InCrSnCl6 in P312; r2SCAN+U+rVV10; volume 28.7 Å3/atom
MoP2 in C2/m, +3% biaxial strain in the (001) plane; PET-OMat-S (machine-learned potential); volume 15.3 Å3/atom
In2Te3 in Imm2; r2SCAN+rVV10; volume 36.0 Å3/atom; vs expt.: In2Te3 (F-43m): volume 35.18 Å³/atom (diffraction)
Pd2As3N in P2_1, no. 4; GGA-PBEsol; volume 15.8 Å3/atom
Zr3AlO in Cmcm, no. 63, ε_biax = +1% in the (001) plane; HSE12; volume 17.2 Å3/atom
MgAl2S4 (magnesium thioaluminate) in I-42m, no. 121; LDA; volume 20.8 Å3/atom; vs expt.: MgAl2S4 (Pnma): volume 19.10 Å³/atom (diffraction)
AlN (aluminum nitride) in Fm-3m, no. 225; HSE06+D3; volume 8.0 Å3/atom; vs expt.: AlN (P63mc): volume 10.43 Å³/atom (diffraction)
Hf2RhPt9 in P4/mmm, no. 123; r²SCAN; volume 15.8 Å3/atom
CdAs2 (cadmium diarsenide) in I4_122, no. 98; GGA-PBEsol; volume 24.7 Å3/atom
Na3ScAs2Se6 in C2/m, no. 12; r²SCAN; volume 23.1 Å3/atom
CrAl2Mo2C5 in R3m; r²SCAN; volume 9.8 Å3/atom
Sr2MgAg4Ge3 in P-4m2; r²SCAN; volume 22.1 Å3/atom
HfPtGe in Pnma, no. 62; HSE12s; volume 16.7 Å3/atom
Nb2CAs MAX phase; MS2; volume 14.2 Å3/atom
SrInNbO5 in C2/c; r²SCAN; volume 14.9 Å3/atom
ZrAuInGa in Pmmm; r²SCAN; volume 19.1 Å3/atom
Sc4GaSbO in Cmcm, no. 63; r²SCAN; volume 19.3 Å3/atom
AgIn5Te8 in P-42m, no. 111; r²SCAN; volume 36.0 Å3/atom
FeIn2TiO6 in P1; r2SCAN+U; volume 11.7 Å3/atom
NbHSe2 in R3m, no. 160; r2SCAN+rVV10; volume 17.0 Å3/atom
Ta3MoAsP3 in Amm2; r²SCAN; volume 15.9 Å3/atom
NbRhPtZn in I-4m2; HSE; volume 14.8 Å3/atom
SrZn3S4 in P4/mmm; r2SCAN+D3(BJ); volume 19.3 Å3/atom
NbAsO5 (niobium oxide arsenate) in P4/nmm, no. 129; r²SCAN; volume 13.0 Å3/atom